DFT results

| compound | space group | method | remark | bulk modulus [GPa] | lab value |
|---|---|---|---|---|---|
| N2TeS2 | C2/m, #12 | r2SCAN+rVV10 | - | 17 | - |
| AgSbTe2 | Cmmm, #65 | r2SCAN meta-GGA | - | 54 | AgSbTe2 (rocksalt (B1), disordered Ag/Sb, Fm-3m): bulk modulus 45 GPa (powder, 300 K, high-pressure X-ray diffraction) |
| cubic NbC | - | MS2 | - | 318 | bulk modulus 296 GPa |
| La2TiNbO3N3 | Pm | r2SCAN meta-GGA | - | 165 | - |
| MnZn12 | Im-3, #204 | SevenNet-l3i5 (machine-learned potential) | - | 68 | - |
| AgZn2BO4 | I-42m, #121 | r2SCAN meta-GGA | - | 165 | - |
| MgHfPd6 | P4/mmm, #123 | r2SCAN meta-GGA | - | 162 | - |
| Cu2Se | Cmcm, #63 | SevenNet-l3i5 (machine-learned potential) | - | 41 | - |
| TiTaV2Ge2 | P4mm, #99 | DFT (PBEsol) | - | 187 | - |
| Mn3AlC2 | P63/mmc | r2SCAN meta-GGA | - | 178 | - |
| CaZr4O9 | C2/m, #12 | r2SCAN meta-GGA | - | 154 | - |
| TiC | P-6m2, #187 | GFN1-xTB (tight binding) | doubtful: the cell is unstable against strain in DFT | 213 | TiC (Fm-3m): bulk modulus 247 GPa (initial value from lattice parameter compression, shock-based marker pressure scale, high-pressure X-ray diffraction) |
| Ca2CoWO6 | R3, #146 | r2SCAN+U | - | 134 | - |
| ZrNi2Zn20 | Fd-3m, #227 | r2SCAN meta-GGA | - | 113 | - |
| Pd7Ge | Fm-3m | optPBE-vdW | - | 158 | - |
| NaNbO2 | P6_3/mmc, #194 | r2SCAN+rVV10 | - | 167 | - |
| V5CoGe2 | P-4m2 | MACE-MPA-0 (machine-learned potential) | - | 178 | - |
| HfZrTa2Sn2 | I4mm, #107 | r2SCAN meta-GGA | - | 140 | - |
| Li2SnGeS4 | Cm, #8 | SevenNet-l3i5 (machine-learned potential) | - | 24 | - |
| Cu2ZnSiSe4 | I-4 | r2SCAN meta-GGA | - | 71 | - |
| TiNiSi2 | Cmcm, #63 | r2SCAN meta-GGA | - | 159 | - |
| Hf3Ni4Si2 | P-62m, #189 | r2SCAN meta-GGA | - | 181 | - |
| PbTe2 | I4/mcm, #140 | r2SCAN+rVV10 | - | 44 | - |
| Sc4O4I3Br | Cm, #8 | HSE06+D3(BJ) | - | 43 | - |